Calculated properties

Q: What does r2SCAN meta-GGA give for FeRhIr6 in P4/mmm?
A: The calculated bandgap energy is 0.0 eV.

Q: What does HSE06 hybrid DFT give for rhombohedral silver chromium disulfide in R3m?
A: The calculated bandgap energy is 2.0 eV.

Task: estimate the HSE06 hybrid DFT result for triclinic UCsH2Br8 in P-1.
Answer: calculated bandgap energy 2.9 eV

Q: What does GW (G0W0 from r²SCAN) give for rhombohedral MgCd3S3Te in R3m?
A: The calculated bandgap energy is 2.3 eV.

In experiments on Nb3Se5Cl7 (P21/m), the band gap is 1.49 eV (monoclinic, 300 K).
Q: What does G0W0 from r²SCAN give for Nb3Se5Cl7 in P21/m (on the r2SCAN+rVV10 structure)?
A: The calculated bandgap energy is 2.3 eV.

Q: What does optB88-vdW give for antiperovskite Ca3SnO in Pm-3m (at 1 GPa)?
A: The calculated bandgap energy is 0.0 eV.

Task: estimate the HSE06 hybrid DFT result for K3NiH5 in P4/mbm.
Answer: calculated bandgap energy 4.0 eV

Task: estimate the HSE06 hybrid DFT result for La3Th2UN6 in C2/m.
Answer: calculated bandgap energy 0.0 eV

Task: estimate the HSE06 hybrid DFT result for hexagonal Ga6FeGe2 in P-62m.
Answer: calculated bandgap energy 0.0 eV

Task: estimate the HSE06 hybrid DFT result for orthorhombic Zn3Ca2Se4Te in Imm2.
Answer: calculated bandgap energy 1.9 eV

Task: estimate the r2SCAN meta-GGA result for tetragonal Cr4W in I4/m.
Answer: calculated bandgap energy 0.0 eV

Task: estimate the r2SCAN meta-GGA result for orthorhombic Zn4AuAgLa2 in Amm2.
Answer: calculated bandgap energy 0.0 eV

As measured, unstrained ZnSe (wurtzite, P63mc) has a band gap of 2.83 eV (300 K, direct).
Task: estimate the HSE06 hybrid DFT result for 2H-zinc selenide (shear strain of +3.6% between the [11-20] and [1-100] directions).
Answer: calculated bandgap energy 2.4 eV

Task: estimate the r2SCAN meta-GGA result for rhombohedral GaLuB2O6 in R-3.
Answer: calculated bandgap energy 5.6 eV

Task: estimate the HSE06+D3 result for orthorhombic C8O4Te2 in Pnnm (+3% biaxial strain in (001), no Poisson relaxation).
Answer: calculated bandgap energy 1.8 eV

Experimentally, InSb (F-43m) has a band gap of 0.16 eV.
Q: What does HSE06 hybrid DFT give for rock-salt InSb in Fm-3m?
A: The calculated bandgap energy is 0.0 eV.

Q: What does HSE06 hybrid DFT give for orthorhombic Pt3AlMo4 in Amm2?
A: The calculated bandgap energy is 0.0 eV.

Task: estimate the HSE06 hybrid DFT result for monoclinic AlAg4F7 in C2/m.
Answer: calculated bandgap energy 2.4 eV

Task: estimate the DD-RSH-CAM result for chalcopyrite CuBSe2.
Answer: calculated bandgap energy 2.6 eV

Task: estimate the HSE06 hybrid DFT result for Ca3GaN3 in P21/c.
Answer: calculated bandgap energy 3.4 eV

Task: estimate the HSE06 hybrid DFT result for M-type lutetium tantalate in C2/c (+1% isotropic strain within the (001) plane).
Answer: calculated bandgap energy 5.7 eV

Q: What does HSE06 hybrid DFT give for orthorhombic Lu2Ba2S5 in Ima2?
A: The calculated bandgap energy is 2.9 eV.

When Cu2NiSnSe4 (I-4) is measured, the band gap is 1.1 eV (powder, diffuse reflectance).
Q: What does r2SCAN meta-GGA give for triclinic CNTSe in P1?
A: The calculated bandgap energy is 0.3 eV.

Q: What does HSE06 hybrid DFT give for K4NpF10 in I4/m?
A: The calculated bandgap energy is 0.2 eV.